DFT results

r2SCAN meta-GGA run on Ce2SnS5 (space group Pbam) finished: cerium 5d density of states at the Fermi energy per eV per cerium atom = 0.015, cerium 4f density of states at the Fermi energy per eV per cerium atom = 0.69, tin 5s density of states at the Fermi energy per eV per tin atom = 0.023, tin 5p density of states at the Fermi energy per eV per tin atom = 0.002, sulfur 3p density of states at the Fermi energy per eV per sulfur atom = 0.011
r²SCAN+D3 run on amorphous Ge24As19Si13Se34.3Te9.7 (remark: a learned potential made the glass) finished: form. energy = -0.104 eV per atom
r2SCAN meta-GGA run on BeZn4SeTe4 (space group Imm2) (remark: without LO-TO splitting) finished: highest Γ-point phonon frequency = 439 1/cm
r²SCAN + spin-orbit coupling run on Ra(H2S)(SH)2 (space group Pmc21) finished: spin splitting ΔE_VB = 2 meV, linear spin-splitting coefficient for holes = 0.15 eV Å, spin-orbit-induced spin splitting in the conduction band = 1 meV, SOC-induced spin-splitting parameter α (conduction band) = 0.08 eV Å
r²SCAN+rVV10 run on Cs3Bi2Br9 (caesium bismuth bromide) (space group P-3m1) finished: K/μ = 1.91, P-wave velocity V_P = 2.35 km/s, sound velocity v_T (shear mode) = 1.31 km/s, mean acoustic wave velocity = 1.46 km/s, characteristic Debye temperature Θ = 129 K, minimum lattice thermal conductivity κ_min = 0.25 W/mK
r2SCAN meta-GGA run on LaIn6Bi (space group Cmmm) finished: Bader volume averaged over La sites = 24.6 Å^3, Bader volume averaged over In sites = 27.8 Å^3, Bader volume averaged over Bi sites = 32.3 Å^3
r2SCAN meta-GGA run on CoNiZn2 (space group P4/mmm) finished: N(E_F) = 0.30 per eV per atom
r2SCAN meta-GGA run on CdGaON (space group Pca21) finished: specific heat at constant volume at 298 K = 0.366 J/(g K)
r2SCAN meta-GGA run on CuSbOSe (space group Pmc21) finished: copper 3d occupation number per atom = 9.8, VBM-referenced center of mass of the occupied Cu 3d partial DOS = -2.43 eV, antimony 5s occupation number per atom = 1.7, VBM-referenced center of mass of the occupied Sb 5s partial DOS = -8.55 eV, antimony 5p occupation number per atom = 1.7, VBM-referenced center of mass of the occupied Sb 5p partial DOS = -5.27 eV
r2SCAN meta-GGA run on La5Ge3N (space group P63/mcm), (0001) facet finished: surface energy = 0.92 J m-2
r²SCAN+rVV10 run on EuO(NO3) (space group Aem2) (remark: the magnetic order is undecided) finished: largest local moment = 5.96 μB, net magnetization = 0.94 T, lowest energy among non-FM spin configurations, referenced to FM = 0.0 meV per magnetic atom
HSE06 + spin-orbit coupling run on MgZnSe2 (space group Pna21), electrons finished: max. power factor/τ (T = 300 K) = 1.7 ×10¹⁰ W/(m K² s), max. power factor/τ (T = 600 K) = 4.7 ×10¹⁰ W/(m K² s), max. power factor/τ (T = 900 K) = 8.4 ×10¹⁰ W/(m K² s)
r2SCAN meta-GGA run on scheelite-type lead tungsten oxide (space group I41/a) finished: Bader volume averaged over Pb sites = 20.2 Å^3, Bader volume averaged over W sites = 10.5 Å^3, Bader volume averaged over O sites = 14.9 Å^3
r2SCAN meta-GGA run on Zn2TeSe (space group Cm), +2.4% biaxial strain in the (001) plane finished: frequency of the lowest Γ-point optical mode (negative values denote imaginary frequencies) = 38.36 1/cm
HSE06 hybrid DFT run on SnPb5S3TeSe2 (space group Cm) finished: theoretical smallest direct gap = 0.840 eV
r²SCAN with HSE06 band edges run on Nd(SO4)(OH) (neodymium sulfate hydroxide) (space group P21/c), H-site vacancy (remark: 4f levels left out) finished: (+1/0) charge transition level above the VBM = 1.25 eV, (+1/0) charge transition level below the CBM = 6.13 eV, (0/-1) charge transition level above the VBM = 2.35 eV, (0/-1) charge transition level below the CBM = 5.04 eV
DFT (PBEsol) run on Ti3Ta2Ge3 (space group P63/mcm), neutral Ti-on-Ge antisite, 32-atom cell finished: DOS within ~0.4 eV of E_F = 0.746 states/eV per atom
DFT (PBEsol) run on ZnCdSn2O6 (space group R3) finished: average volume per atom = 11.9 Å³ per atom
r2SCAN meta-GGA run on Sb2Si3S6 (space group P-1) finished: crystal density = 2.66 g/cc, energy relative to competing phases = 17 meV per atom, cohesive energy = 3.95 eV per atom
r²SCAN+rVV10 run on Ti3Mg (space group Pm-3m) finished: formation energy per atom = 0.17 eV per atom
HSE06 hybrid DFT run on YBO2Se (space group Cmc21), Be dopant on a B site finished: (0/-1) charge transition level above the VBM = 0.12 eV, (0/-1) charge transition level below the CBM = 3.16 eV
HSE06 hybrid DFT run on Ag5Sn (space group Cmmm), (010) facet, 18.1 Å slab finished: theoretical band gap = 0.00 eV
r²SCAN+SOC run on SrAg3Se3 (space group R-3), neutral B interstitial, 28-atom supercell, referenced to the pure elements (remark: doubtful: it includes the strain energy of another functional's geometry) finished: formation enthalpy = -0.39 eV
r²SCAN+rVV10 run on Cu2MgGeSe4 (space group I-42m) finished: crystal density = 5.02 g/cc, energy relative to competing phases = 24 meV per atom, cohesive energy = 3.68 eV per atom
r²SCAN+U run on FeP4O11 (iron(II) ultraphosphate) (space group P-1) finished: B_0 = 31 GPa
r2SCAN meta-GGA run on SrLaON (space group Pmma), 600 K finished: lattice thermal conductivity = 5.0 W/mK, lattice thermal conductivity κ_l in the absence of isotopic disorder = 5.0 W/mK, phonon thermal conductivity κ_ph in grains of size 100 nm = 3.5 W/mK, lattice contribution to the thermal diffusivity = 2.6 mm²/s, ρc_v = 1.93 MJ/(m³ K), anharmonic phonon linewidth as a percentage of phonon frequency (weighted by heat capacity) = 6.2
r²SCAN+U run on Ba3ScMo2O9 (space group Cm) finished: barium 5p occupation number per atom = 5.9, VBM-referenced center of mass of the occupied Ba 5p partial DOS = -12.02 eV, scandium 3d occupation number per atom = 1.3, VBM-referenced center of mass of the occupied Sc 3d partial DOS = -3.93 eV, molybdenum 4d occupation number per atom = 3.6, VBM-referenced center of mass of the occupied Mo 4d partial DOS = -4.43 eV
r2SCAN meta-GGA run on zircon-type europium orthoarsenate finished: size of the O NMR quadrupolar coupling C_Q = 7.90 MHz, highest NQR transition frequency for O = 2.37 MHz
HSE06 hybrid DFT run on Hg2ReF6 (space group P-31m) finished: maximum absolute local magnetic moment on Re (atomic-sphere integration) = 0.89 μB
r²SCAN+U run on NaVSi2O6 (space group C2/c) finished: band gap pressure coefficient = 4.7 meV/GPa, theoretical volumetric deformation potential of the energy gap = -0.58 eV, theoretical derivative of the smallest direct gap with respect to ln V = -0.55 eV, volume scaling exponent of the magnetic moment = 0.15, bulk modulus (K) = 123 GPa; vs observed: bulk modulus = 114.7 GPa (single crystal, single-crystal XRD in diamond-anvil cell to 11 GPa)
r²SCAN + spin-orbit coupling run on TlGeAsO4 (space group P21/m) finished: spin splitting ΔE_VB = 0.00 meV, linear spin-splitting coefficient for holes = 0.00 eV Å, spin-orbit-induced spin splitting in the conduction band = 0.00 meV, SOC-induced spin-splitting parameter α (conduction band) = 0.00 eV Å
r2SCAN meta-GGA run on Ba4GaSbO8 (space group Cmmm) finished: Bader volume averaged over Ba sites = 23.4 Å^3, Bader volume averaged over Ga sites = 7.4 Å^3, Bader volume averaged over Sb sites = 8.8 Å^3, Bader volume averaged over O sites = 13.9 Å^3